Calculated properties

[r²SCAN] Pd5In6 in Immm: elastic tensor component C11 = 169 GPa, elastic tensor component C12 = 103 GPa, elastic tensor component C13 = 69.7 GPa, elastic tensor component C22 = 144 GPa, elastic tensor component C23 = 105 GPa, elastic tensor component C33 = 175 GPa
[GGA-PBEsol] rock salt ZnO in Fm3̄m, no. 225, uniaxially strained by +1.5% along [001] (remark: doubtful: two programs disagree under PBEsol): average κL at 300 K = 8.425 W/m·K, κL (⊥ c, 300 K) = 8.672 W/m·K, c-axis κ_lat at 300 K = 7.932 W/m·K, average κL at 300 K (isotopically pure) = 8.531 W/m·K; vs measured: unstrained ZnO (P63mc): thermal conductivity = 60 W/(m K) (300 K), thermal conductivity = 54 W/(m K) (single crystal, along c, 300 K); unstrained ZnO (wurtzite, P63mc): thermal conductivity = 60 W/(m K) (in the basal plane)
[r2SCAN with spin–orbit coupling] Ba₃YB₉O₁₈ in P6₃/m, no. 176: energy separation of the spin-split valence bands = 0.00 meV, α (VB spin splitting) = 0.00 eV Å, energy separation of the spin-split conduction bands = 0.00 meV, CB spin-splitting coefficient α = 0.00 eV Å
[r²SCAN] La₃Ni₃Sn in P6₃/m, no. 176: 5d-projected electron count per La site in the occupied bands = 2.2, centroid of the occupied La 5d PDOS (EF = 0) = -1.76 eV, 4f-projected electron count per La site in the occupied bands = 0.2, centroid of the occupied La 4f PDOS (EF = 0) = -1.35 eV, 3d-projected electron count per Ni site in the occupied bands = 8.8, centroid of the occupied Ni 3d PDOS (EF = 0) = -1.87 eV
[HSE12] Ru2Co2NiSi10, (110) film, about 9 Å thick (on the ordered crystal's own axes), with W for the outermost Co: electron work function = 4.2 eV
[r²SCAN] SrZrTeO6 in P312: me* in the ab plane = 0.53 m0, electron mass parallel to the c-axis = 0.91 m0
[r²SCAN] Sc₅Sn₂Sb₂ in Cmce, no. 64: free-carrier plasma frequency = 1.71 eV, RMS Fermi velocity = 2.17 ×10⁵ m/s, figure of merit ρ0λ = 42.1 ×10⁻¹⁶ Ω m², lowest free-carrier plasma energy = 1.04 eV, plasma frequency along the direction where it is highest = 1.99 eV, ρ × λ (best axis) = 33.6 ×10⁻¹⁶ Ω m²
[r²SCAN] Ca2ZnSbN in P4/mmm: elastic tensor component C11 = 128 GPa, elastic tensor component C12 = 18.8 GPa, elastic tensor component C13 = 52.4 GPa, elastic tensor component C33 = 138 GPa, elastic tensor component C44 = 62.2 GPa, elastic tensor component C66 = 41.0 GPa
[TM] MgFeO4 in Pnc2: volume = 10 A^3/atom
[HISS] Sr₃Al₂S₆ in I4/mmm, no. 139: calculated Eg (direct) = 2.217 eV
[r²SCAN] BaIr2In9 in P6/mmm: phonon energy ħω below which 50% of the resistivity ρ(77 K) arises = 7.4 meV
[r2SCAN+U] ZnMnWO6 in P42nm, at 600 K: median mean free path of heat-carrying phonons = 20 nm, median velocity of the phonons responsible for heat conduction = 3.4 km s⁻¹, median relaxation time τ of the heat carriers = 5.6 ps
[r²SCAN] BaMg₂Au₄Al in R3̄m, no. 166: Fermi-level DOS including spin-orbit effects = 0.41 per eV per atom
[HSE] MgNb₂O₆ in Amm2, no. 38: calculated band gap = 5.1 eV; vs measured: MgNb2O6 (Pbcn): optical gap = 4.2 eV (single crystal, 15 K, optical absorption edge)
[LC-ωPBE] antifluorite Mg₂Pb, structure from r2SCAN relaxation: calculated band gap = 3.6 eV
[r2SCAN with spin–orbit coupling] ordered ZrTe₀.₅S₁.₅ in C2/m, no. 12, holes (remark: The undoped crystal's own electrons and holes change the coefficient by 10 μV/K or more up to 10¹⁹ per cm³ at 300 K, up to 10²⁰ at 600 K and up to 10²⁰ at 900 K, and the second set's often at heavier doping and lower temperature too. Those values hang on the gap, and on giving electrons and holes the same relaxation time. r2SCAN usually makes a gap too narrow. HSE06 gives these bands a gap of 0.39 eV): thermopower S with 1e+18 carriers/cm³ at 300 K = 152 μV/K, thermopower S with 1e+19 carriers/cm³ at 300 K = 210 μV/K, thermopower S with 1e+20 carriers/cm³ at 300 K = 83 μV/K